{"formula": "Cs2KFeF6", "sg": "Fm-3m", "xc": "r2SCAN+U", "me* (DOS) [m_0]": 25, "NC (300 K) [per cm³]": 3.2e+21, "energy separation to the next conduction band of the same spin [eV]": 0.00, "exchange splitting between the conduction band minima of the two spin channels [eV]": 2.84, "hole effective mass mp* [m_0]": 6.0, "mdh* [m_0]": 16}
{"formula": "Pd5CdP", "sg": "P4/mmm", "xc": "HSEsol", "DOS near EF (about ±0.2 eV) [states/eV per atom]": 0.253}
{"formula": "In8GeSi7O28", "sg": "Cm", "case": "(111) surface", "xc": "r²SCAN", "surface energy σ [J/m²]": 1.05}
{"formula": "F-43m ZnS(110) on I4/mmm XeF2(110)", "xc": "r2SCAN+rVV10 with HSE06 band edges", "band offset VBM(film) − VBM(substrate) [eV]": 1.92, "band offset CBM(film) − CBM(substrate) [eV]": 1.45}
{"formula": "Rb2As3", "sg": "Fddd", "xc": "HSE06", "computed energy band gap [eV]": 1.31}
{"formula": "1T-NbTe2", "sg": "P-3m1", "xc": "r2SCAN+rVV10", "atomic volume [Å³/atom]": 27.1, "experiment": "NbTe2 (C2/m): volume = 26.20 Å³/atom (diffraction)"}
{"formula": "scheelite-type KIO4", "case": "missing oxygen atom", "xc": "HSE06", "remark": "further charges may be stable", "(0/+) CTL above the VBM [eV]": 1.00, "(0/+) CTL below the CBM [eV]": 3.44}
{"formula": "Rb2MoO2S2(0 0 1)", "sg": "C2/c", "case": "12.7 Å slab", "xc": "HSE06", "computed energy band gap [eV]": 3.36}